{"formula": "tetragonal Cu2RhPt", "sg": "P4mm, tetragonal", "xc": "r2SCAN", "direction-averaged ρλ [10⁻¹⁶ Ω m²]": 7.269, "resistivity–mean free path product in the basal plane [10⁻¹⁶ Ω m²]": 6.135, "ρλ along the c-axis [10⁻¹⁶ Ω m²]": 11.53, "isotropic Poisson ratio (VRH)": 0.337, "polycrystalline P-wave velocity [km/s]": 4.817, "transverse sound velocity vt of the polycrystalline aggregate [km/s]": 2.388}
{"formula": "GdFe2H6", "sg": "Fm-3m", "case": "element: H", "xc": "PET-OMat, harmonic, on a structure that the potential relaxed and DFT didn't", "lowest zone-center optical phonon frequency (MLIP, imaginary shown as negative) [1/cm]": 162, "MLIP highest zone-center phonon frequency without the non-analytical correction [1/cm]": 1579, "lowest vibrational wavenumber among modes that double the unit cell (machine-learned force field, negative when imaginary) [1/cm]": 80, "most negative phonon frequency (MLIP, 0 if no imaginary modes) [1/cm]": 0, "highest phonon frequency from a machine-learned interatomic potential [1/cm]": 1583, "mean phonon frequency ⟨ω⟩ (MLIP) [1/cm]": 644}
{"formula": "rhombohedral LiGeBr3", "sg": "R3c, rhombohedral", "xc": "r²SCAN+rVV10", "mean effective mass m* of the heavier charge carrier [mₑ]": 0.98, "⟨m*⟩(heavier carrier)/⟨m*⟩(lighter carrier)": 1.28}
{"formula": "trigonal Pm3Y2S4", "sg": "P-3m1, trigonal", "xc": "r²SCAN+rVV10", "remark": "4f moments left out", "net magnetic moment μ [Bohr magnetons per atom]": 0.12}
{"formula": "hexagonal LaCdGe", "sg": "P6_3mc, hexagonal", "xc": "PET-OMAD-S (machine-learned potential)", "volume [A^3/atom]": 25.1}
{"formula": "trigonal K2PoF6", "sg": "P-31m, trigonal", "xc": "r2SCAN", "formation energy from the elements [eV atom⁻¹]": -2.69}
{"formula": "HfZrO4", "sg": "Cmmm, orthorhombic", "xc": "PBEsol", "remark": "without LO-TO splitting", "highest Γ-point phonon frequency [1/cm]": 784}
{"formula": "rhombohedral BiSbSeTe2", "sg": "R3m, rhombohedral", "case": "sheet, 1 layer", "xc": "PBE+D3(BJ)", "cleaving energy [J/m²]": 0.45}
{"formula": "hexagonal CsNiI3", "sg": "P6_3/mmc, hexagonal", "experiment": "optical gap = 1.47 eV (powder, diffuse reflectance)", "xc": "r²SCAN+rVV10", "calculated lowest direct bandgap [eV]": 1.52}
{"formula": "B2 PdCu", "sg": "Pm-3m", "experiment": "volume = 13.34 Å³/atom (diffraction)", "xc": "r2SCAN", "volume [A^3/atom]": 13.2}
{"formula": "monoclinic Rb2Se5", "sg": "C2/m, monoclinic", "xc": "r²SCAN+rVV10", "1/ε∞ − 1/ε_0 entering the cooling rate": 0.0799}
{"formula": "TiMnH4", "sg": "P4/mmm", "xc": "r2SCAN", "max. atomic moment [Bohr magnetons]": 2.94, "saturation magnetization [T]": 0.00, "abs((N_↑ − N_↓)/(N_↑ + N_↓)) at EF [%]": 0.0, "energy of the lowest non-ferromagnetic order relative to the ferromagnetic state [meV per magnetic atom]": -90}
{"formula": "YPtGe", "sg": "P-6m2", "xc": "r²SCAN, harmonic", "lowest zone-centre optical mode frequency calculated with r2SCAN (negative if imaginary) [1/cm]": 62, "highest q = 0 phonon frequency from the analytic part of the r2SCAN dynamical matrix [1/cm]": 211, "r2SCAN frequency of the softest cell-doubling mode (imaginary shown as negative) [1/cm]": -52, "largest imaginary phonon frequency (r2SCAN, given as negative, 0 if none) [1/cm]": -52, "ω_max (r2SCAN) [1/cm]": 245}
{"formula": "ZrPI", "sg": "P3m1", "case": "sheet, 2 layers", "xc": "r²SCAN+rVV10", "cleaving energy [J/m²]": 0.43}
{"formula": "tetragonal TlGaTe2", "sg": "I4/mcm, tetragonal", "xc": "r²SCAN, of the electrons alone, at long wavelengths", "double refraction": 0.161, "refractive index (RI)": 3.427}
{"formula": "zircon-type LuVO4", "xc": "PBEsol", "GH [GPa]": 54.86, "aggregate Young's modulus Y (VRH) [GPa]": 146.4, "elastic constant C11 [GPa]": 268.4, "elastic constant C12 [GPa]": 56.13, "elastic constant C13 [GPa]": 92.91, "elastic constant C33 [GPa]": 317.1}
{"formula": "tetragonal LiBi2", "sg": "I4/mmm, tetragonal", "xc": "r²SCAN+rVV10", "formation energy from the elements [eV atom⁻¹]": -0.20}
{"formula": "kalsilite KAlSiO4", "sg": "P31c, trigonal", "xc": "PBE", "calculated lowest direct bandgap [eV]": 4.51}
{"formula": "GaCr4Se8", "sg": "F-43m", "xc": "PBE", "max. atomic moment [Bohr magnetons]": 2.68, "saturation magnetization [T]": 0.45, "abs((N_↑ − N_↓)/(N_↑ + N_↓)) at EF [%]": 98, "energy of the lowest non-ferromagnetic order relative to the ferromagnetic state [meV per magnetic atom]": 24}
{"formula": "layered α-LiAlO2", "case": "-1.5% uniaxial strain along [0001]", "xc": "rigid-ion Morse (force field)", "lowest zone-center optical phonon frequency (negative if imaginary) [1/cm]": 317.1}
{"formula": "hexagonal YPt3H3", "sg": "P6_3/mmc, hexagonal", "xc": "r2SCAN", "formation energy from the elements [eV atom⁻¹]": -0.61}
{"formula": "cubic Ca3PCl3", "case": "+3% biaxial strain in the (001) plane", "xc": "GW (G0W0 from PBEsol)", "calculated Eg (direct) [eV]": 3.517}
{"formula": "hexagonal-diamond Ge (10-11) surface", "case": "17.1 Å film, hydrogen-capped", "xc": "PBE", "calculated energy gap [eV]": 0.33}
{"formula": "wolframite-type NiMoO4", "xc": "r2SCAN", "density [g/cc]": 5.77, "cohesive energy [eV atom⁻¹]": 5.44}